- Sr3CrN4 (Pbca): r2SCAN meta-GGA mass per unit volume 4.51 g cm⁻³, E_hull (compound itself excluded from the hull) -39 meV per atom, cohesive energy per atom 4.59 eV atom⁻¹
- CaTl4O3 (R-3m, #166): HSE06 hybrid DFT atomic volume 21.7 Å³/atom
- LiF (Fm-3m), at 4.5 GPa: DFT (PBEsol) directionally averaged lattice thermal conductivity κ_L at 300 K 21.31 W m⁻¹ K⁻¹, isotropic average of the lattice thermal conductivity tensor at 300 K in the absence of isotopic disorder 21.52 W m⁻¹ K⁻¹; vs expt.: LiF (Fm-3m) at ambient pressure: thermal conductivity 10 W/(m K) (single crystal, 273 K)
- HfCuCsTe2S (Cmcm, #63): HSE06 hybrid DFT calculated direct gap E_g^dir 0.64 eV
- AlScO3 (R3c, #161), -2.4% uniaxial strain along [0001]: DFT (PBEsol) static relative permittivity 15.5
- VTaO5 (P4/n, #85): r2SCAN meta-GGA magnetization M 0.00 μB per atom
- NbOsCoO6 (P42nm, #102): r2SCAN meta-GGA calculated direct gap E_g^dir 1.10 eV
- AlGaSb2 (R-3m, #166): r2SCAN meta-GGA E_f 0.05 eV atom⁻¹
- Rh3ScH2 (R-3m, #166): r2SCAN meta-GGA mass per unit volume 8.81 g cm⁻³, cohesive energy per atom 4.65 eV atom⁻¹, N(E_F) 0.53 per eV per atom
- ZnHgCdTe3 (Imm2, #44): GLLB-SC hole effective mass m_h* harmonically averaged over directions 0.109 m_e
- Mn2MgAs2 (P-3m1, #164): r2SCAN meta-GGA mass per unit volume 4.84 g cm⁻³, E_hull (compound itself excluded from the hull) -21 meV per atom, cohesive energy per atom 3.33 eV atom⁻¹
- AlGaN2 (P3m1, #156), +1% biaxial strain in the (11-20) plane: r2SCAN meta-GGA calculated direct gap E_g,dir 3.191 eV
- delta-WN: DFT (PBE) in-plane ρ_0 × λ (⊥ c) 5.479 10⁻¹⁶ Ω m², (ρλ)_c 4.902 10⁻¹⁶ Ω m²
- RhPdCuGa (F-43m): DFT (PBEsol) electrical resistivity at 300 K 3.5 micro-ohm cm
- LaZn4 (I4/mmm): DFT (PBE) mass per unit volume 6.69 g cm⁻³, cohesive energy per atom 2.06 eV atom⁻¹, N(E_F) 0.74 per eV per atom
- LuInS2 (R-3m), (0001) surface: r²SCAN+rVV10 surface ionization potential (IP) 4.77 eV
- HfZn2Se4 (Cccm, #66): r²SCAN+rVV10 E_f -0.84 eV atom⁻¹
- SnGe2O6 (P42/mnm, #136): r²SCAN+rVV10 atomic volume 10.1 Å³/atom
- ScCdAgI6 (P312, #149): r²SCAN+rVV10 electron effective mass 0.61 m_e
- KAsS2 (C2/c, #15): r²SCAN+rVV10 (remark: without LO-TO splitting) highest-frequency Γ mode without LO–TO splitting 378 cm^-1
- Nd2Ti2O7 (P-1): r2SCAN meta-GGA atomic volume 12.4 Å³/atom; vs expt.: Nd2Ti2O7 (P21): volume 12.25 Å³/atom (diffraction)
- WFeF6 (P-1, #2): r²SCAN+U mass per unit volume 5.29 g cm⁻³, E_hull (compound itself excluded from the hull) -43 meV per atom
- Ga3Rh4SrGe3 (P-6m2, #187): r2SCAN meta-GGA atomic volume 16.6 Å³/atom
- TiZrBa2O6 (P4mm, #99), +1.5% biaxial strain in the (001) plane: DFT (PBEsol) static relative permittivity 148.1
- Os2LaB2C (I4/mmm, #139), no spin: r2SCAN meta-GGA mass per unit volume 11.60 g cm⁻³, cohesive energy per atom 6.95 eV atom⁻¹, N(E_F) 0.61 per eV per atom
- RhTcTa2 (Fm-3m, #225): r2SCAN meta-GGA magnetization M 0.00 μB per atom
- Au2Rb3Cs3Te2 (R3, #146): DFT (PBE) calculated direct gap E_g^dir 1.71 eV
- NbHf2N3 (Immm, #71), (001) facet, 14.2 Å film: SevenNet-0 (machine-learned potential) surface energy γ 2.31 J/m^2
- Gd3S5 (P1, #1): DFT (PBE) E_f -1.94 eV atom⁻¹
- ReRhAs2Te2 (P-1, #2): r²SCAN+rVV10 magnetization M 0.00 μB per atom
- ReTiHf2 (Fm-3m, #225): r²SCAN+rVV10 mass per unit volume 13.43 g cm⁻³, cohesive energy per atom 6.75 eV atom⁻¹, N(E_F) 0.94 per eV per atom
- Rh2TbP2 (P4/nmm, #129): a learned potential, quasi-harmonic to first order, on a structure that the potential relaxed and DFT didn't thermal expansion coefficient along the c axis at 300 K from a machine-learned potential 4.5 ×10⁻⁶ K⁻¹